Simulation summary

ordered Ge<sub>0.125</sub>Si<sub>0.875</sub>O<sub>2</sub> (P3<sub>1</sub>21, #152) | r2SCAN (remark: signs depend on the cell's orientation) | e<sub>11</sub> 0.18 C/m2 | e<sub>14</sub> 0.07 C/m2
Po<sub>5</sub>Te<sub>4</sub>I (C2/m, #12) | r2SCAN+rVV10 | formation energy 0.0 eV/atom
Pd2CuZn3 (P-3m1) | r2SCAN | CIELAB lightness 87 | color coordinate a* 5 | b* value 23 | CIELAB chroma 24
AgNiSe<sub>2</sub> (R-3m, #166) | r2SCAN | mean atomic volume 21 Å³/atom
ordered W<sub>3</sub>Te<sub>0.5</sub>S<sub>1.5</sub> (Amm2, #38) | rVV10 | formation energy 0.1 eV/atom
LaY<sub>2</sub>S<sub>3</sub> (Immm, #71) | r2SCAN | shortest Y–S distance 2.76 angstrom | shortest La–S distance 2.83 angstrom
MnSn<sub>2</sub>(BO<sub>3</sub>)<sub>2</sub> (C2/m, #12) | r2SCAN+U+rVV10 | absolute value of the spin moment μ<sub>S</sub> at the Mn site (SOC included) 4.25 μ_B
Tl<sub>3</sub>Ca<sub>2</sub>NpTe<sub>6</sub> (C2/m, #12) | r2SCAN+rVV10 | absolute value of the spin moment μ<sub>S</sub> at the Np site (SOC included) 3.09 μ_B
CuMn<sub>2</sub>Ge<sub>2</sub> (P2/c, #13), gallium-for-germanium substitution (6-fold site), 1 out of 12 | HSE06 | mean density of states in a window of roughly ±0.4 eV centred on E<sub>F</sub> 0.308 states/eV per atom | spin polarization near E<sub>F</sub> -13.03 % | net spin magnetization integrated over the cell 33.05 μ_B | max. atomic spin moment m<sub>s</sub> 3.383 μ_B
SrAuAs (P63/mmc), (11-20) surface, 8.9 Å film | TM | CBM depth below vacuum 3.2 eV
NbB2 (R-3m) | RPA@r2SCAN | formation energy -0.7 eV/atom [measured: NbB2 (P6/mmm): formation enthalpy -255.9 kJ/mol, or -0.8841 eV/atom (298 K, fluorine bomb calorimetry)]
Ni<sub>4</sub>Pt<sub>3</sub>Zn (C2, #5) | r2SCAN | mean atomic volume 13 Å³/atom